We ran r²SCAN on rhombohedral Cd3IO6 (R-3) and found that its formation energy is -0.9 eV/atom.
When orthorhombic NaMnPdO4 (Imma) is calculated with r2SCAN+U, the formation energy is -1.4 eV/atom.
When orthorhombic YRuGaSb3 (Cmce) is calculated with r2SCAN+rVV10, the formation energy is -0.5 eV/atom.
We ran LDA on monoclinic Sn3Ge5Se8 (Cm) (Cm order with 75% unlike pairs) (remark: doubtful: it includes the strain energy of another functional's geometry) and found that its formation energy is -0.3 eV/atom.
When C4H10N2Se4 (P21/c) is calculated with LDA (remark: doubtful: it includes the strain energy of another functional's geometry), the formation energy is -0.2 eV/atom.
We ran r²SCAN on monoclinic Gd2Zn2O5 (P2/m) and found that its formation energy is -2.7 eV/atom.
When cubic Fr2LiPuBr6 (Fm-3m) is calculated with r2SCAN+rVV10, the formation energy is -2.0 eV/atom.
When orthorhombic YMgCo2Ni2 (Imm2) is calculated with r²SCAN, the formation energy is -0.2 eV/atom.
When monoclinic Rb3Zr2I7 (P2/m) is calculated with r2SCAN+rVV10, the formation energy is -1.4 eV/atom.
We ran r²SCAN on orthorhombic MgZn4Se5 (Pmn21) and found that its formation energy is -0.9 eV/atom.
We ran r2SCAN+U on NdVO3 (P-1) and found that its formation energy is -3.2 eV/atom.
We ran r²SCAN on orthorhombic ZrNb2Sn (Cmcm) and found that its formation energy is -0.3 eV/atom.
We ran HSE06+D3(BJ) on monoclinic HfZrSTeSe2 (Pm) (remark: doubtful: it includes the strain energy of another functional's geometry) and found that its formation energy is -1.5 eV/atom.
When K4H2O2BrCl (Pm) is calculated with PBEsol+D3(BJ), the formation energy is -1.7 eV/atom.
In experiments on La3Se4 (I-43d), the formation enthalpy is -1340 kJ/mol (298 K). When Th3P4-type La3Se4 is calculated with BLYP, the formation energy is -2.0 eV/atom.
When chalcopyrite AgAlS2 is calculated with revPBE+D3, the formation energy is -0.7 eV/atom.